How well do first-principles methods describe PrBr3 (P63/m)?

### Heat capacity at 300 K
| source | value | notes |
|---|---|---|
| PBEsol, quasi-harmonic to first order, at constant pressure | 99.6 J/(K mol PrBr3) | calculated |
| PET-OMat, quasi-harmonic to first order, at constant pressure (on a structure that the potential relaxed and DFT didn't), by a learned potential | 101.2 J/(K mol PrBr3) | calculated |
| experiment | 101.7 J/(mol K) | heat capacity, 298.15 K |

### Formation energy
| source | value | notes |
|---|---|---|
| r²SCAN+rVV10 | -2.197 eV/atom | calculated |
| experiment | -892 kJ/mol, or -2.31 eV/atom | formation enthalpy, powder, 298.15 K, solution calorimetry in HCl |
| experiment | -225 kcal/mol, or -2.44 eV/atom | formation enthalpy, 298 K |
| experiment | -891.2 kJ/mol, or -2.309 eV/atom | formation enthalpy, 298.15 K |

### Volume
| source | value | notes |
|---|---|---|
| r²SCAN+rVV10 | 30.27 Å³/atom | calculated |
| experiment | 29.59 Å³/atom | diffraction |

### Density
| source | value | notes |
|---|---|---|
| r²SCAN+rVV10 | 5.22 g/cm³ | calculated |
| experiment | 5.28 g/cm³ | hexagonal, 298 K |
| experiment | 5.25 g/cm³ | - |
| experiment | 5.26 g/cm³ | - |
| experiment | 5.31 g/cm³ | from lattice constants |